NdGa3(BO3)4 in R32, Nd on Ga's site by r2SCAN with HSE06 band edges => ZPL of the conduction-band-to-defect transition (initial charge state +1) 5.52 eV, Franck–Condon relaxation energy on electron trapping by the +1 charge state 1.53 eV, mean phonon energy ħω for electron capture at q = +1 81 meV, Huang–Rhys factor (lower bound) for electron capture in the +1 charge state 18.9, classical electron capture barrier ΔEb (initial charge +1) 2.61 eV, peak photon energy emitted if electron capture by the +1 charge state is radiative 4.00 eV
rhombohedral boron monosulfide in No. 160 by r2SCAN+rVV10 => C11 332 GPa, C12 41.8 GPa, C13 6.6 GPa, C33 36.2 GPa, C44 10.0 GPa, C14 2.5 GPa
C6H3I3 in P212121 by r2SCAN+D3(BJ) (remark: doubtful) => reciprocal of the direction-averaged inverse hole effective mass 1.625 mₑ
monoclinic Cr₂MgO₆ in No. 12 by r2SCAN+U => 3d-projected electron count per Cr site in the occupied bands 3.9, centre of gravity of the occupied Cr 3d states with respect to the top of the valence band -4.46 eV, 2p-projected electron count per O site in the occupied bands 4.8, centre of gravity of the occupied O 2p states with respect to the top of the valence band -3.74 eV
LiCoRuF6 in P-31c by r2SCAN+U => atomic volume 10.9 Å^3/atom
triclinic Ca₄Be₃SeO₄F₁₂ in No. 1 by a hybrid's calculation of manganese's light (HSE06 ΔSCF on r2SCAN+U's structure, scaled to measurement) => photon energy of Mn(II) emission 2.38 eV
orthorhombic CuLa₃ in No. 63, (021) face, terminated by La over LaCu by r2SCAN => γ_surf 0.87 J/m2
barium magnesium tungstate (100)/Ba₂ZrO₄(001) junction by r2SCAN+rVV10 => W_sep 2.80 J/m2, minimum distance across the interface d_min 1.96 Å, interface dipole potential step ΔV 2.19 eV